D022 Pt₃V; r²SCAN; energy of formation: -0.52 eV per atom [experiment: formation enthalpy = -110 kJ/mol (direct synthesis calorimetry at 1473 K)]
InGaAsBi in I2₁2₁2₁; GGA-PBEsol; energy of formation: -0.05 eV per atom
Pa3O8 in P-62m; r²SCAN; energy of formation: -3.56 eV per atom
GaTl₃K₂I₆ in C2/m; r²SCAN+rVV10; energy of formation: -0.95 eV per atom
Cr₅Ge₃ in I4/mcm; RPBE; energy of formation: 0.02 eV per atom
Co₂Fe₅ in C2/m; TM (remark: doubtful: it includes the strain energy of another functional's geometry); energy of formation: -0.05 eV per atom
Sr3Pd2Ga2 in Pbcm; r²SCAN; energy of formation: -0.65 eV per atom
NiRuTa₂ in P4/mmm; HSE; energy of formation: -0.25 eV per atom
Al₂FeMn in I-4m2; HSE (remark: doubtful: it includes the strain energy of another functional's geometry); energy of formation: -0.09 eV per atom
B27-TiB; TPSS (remark: doubtful: it includes the strain energy of another functional's geometry); energy of formation: -0.88 eV per atom [experiment: formation enthalpy = -160.25 kJ/mol (298 K)]
W₈Pr₄Si₈C₃ in P4/mmm; r²SCAN; energy of formation: -0.40 eV per atom
ReAgCl₄ in P-1; r²SCAN+rVV10; energy of formation: -0.80 eV per atom
NiUSr₂O₆ in Fm-3m; HSE; energy of formation: -2.86 eV per atom
In₃Te₂Se₂ in P-3m1; r²SCAN+rVV10; energy of formation: -0.52 eV per atom
SnTa₂Ti in P4/mmm; r²SCAN; energy of formation: -0.14 eV per atom
aragonite-type PbCO₃; GGA-PBEsol; energy of formation: -1.44 eV per atom [experiment: formation enthalpy = -699.1 kJ/mol (orthorhombic, 298 K)]